First-principles data

r²SCAN+rVV10 with HSE06 band edges gives a native Bi interstitial in tetragonal Ca5Bi3F in I4/mcm (remark: further charges may be stable) a transition level above valence band (0/-1) of 0.01 eV and a transition level below conduction band (0/-1) of 0.42 eV.

r²SCAN+rVV10 with HSE06 band edges gives a H interstitial defect in triclinic SrSb2F12 in P-1 (remark: further charges may be stable) a transition level above valence band (+1/-1) of 5.15 eV and a transition level below conduction band (+1/-1) of 2.09 eV.

r²SCAN+D3 predicts that orthorhombic NaIn(TeO3)2 in Pbca has a volume of 15 Å³/atom. Experimentally, NaIn(TeO3)2 (Pbca) has a volume of 14.96 Å³/atom (298 K, diffraction).

r2SCAN meta-GGA gives vimsite (calcium metaborate dihydrate) a rms displacement along one axis at 0 K (Ca) of 0.052 Å, a rms displacement along one axis at 0 K (H) of 0.133 Å, a rms displacement along one axis at 0 K (B) of 0.053 Å and a rms displacement along one axis at 0 K (O) of 0.059 Å.

HSE06 hybrid DFT predicts that Ge on Sb's site in CsSbF6 in R-3 (remark: further charges may be stable) has a transition level above valence band (+1/0) of 1.59 eV, a transition level below conduction band (+1/0) of 6.27 eV, a transition level above valence band (0/-1) of 2.67 eV and a transition level below conduction band (0/-1) of 5.18 eV.

r2SCAN meta-GGA predicts that monoclinic PZT 50/50 in Cm (remark: signs depend on the cell's orientation) has an ions' part of the Pockels coefficient (r53) of 24.0 pm/V, an ions' part of the Pockels coefficient (r33) of -11.7 pm/V, an ions' part of the Pockels coefficient (r11) of 8.75 pm/V, an ions' part of the Pockels coefficient (r23) of -7.53 pm/V, an ions' part of the Pockels coefficient (r13) of 5.17 pm/V and an ions' part of the Pockels coefficient (r31) of 3.58 pm/V.

r²SCAN+U predicts that Li3CrF6 in C2/c has an other spins edge below the valence band top of 2.14 eV and an other spins edge above the conduction band bottom of 0.85 eV.

r2SCAN meta-GGA gives Al on Si's site next to C on N's site in β-Si3N4 in P63/m a transition level above valence band (+1/0) of -0.28 eV, a transition level above valence band (0/-1) of 1.12 eV and a transition level above valence band (-1/-2) of 2.42 eV.

r2SCAN meta-GGA predicts that orthorhombic Ba2OF2 in Ibam has an electrons per atom (filled shells, Ba 5p) of 5.9, a band centre from the valence band top (filled shells, Ba 5p) of -10.71 eV, an electrons per atom (filled shells, O 2p) of 5.5, a band centre from the valence band top (filled shells, O 2p) of -0.27 eV, an electrons per atom (filled shells, F 2p) of 5.8 and a band centre from the valence band top (filled shells, F 2p) of -3.53 eV.

r²SCAN shifted to the HSE06 gap gives monoclinic KBeScF6 in P21/m an onset of direct absorption at 1 per μm of 8.89 eV, a calculated onset above band gap of 0.21 eV, an onset of direct absorption at 10 per μm of 9.42 eV, a direct absorption at 589 nm of 0.00 per μm and an efficiency of an ideal solar cell 0.5 μm thick by direct absorption of 0.0 %.

r2SCAN meta-GGA predicts that a (120)-oriented surface of orthorhombic Sm2Pd5Cu5 in Pmmm has a surface energy of 1.5 J/m2.

a dielectric-dependent hybrid + SOC gives a SrZrO3/LaLuO3 heterostructure, strained to LaLuO3 (001) a hole barrier from the first layer into the second of -0.795 eV, a calculated first layer's gap of 5.832 eV and a calculated second layer's gap of 6.562 eV.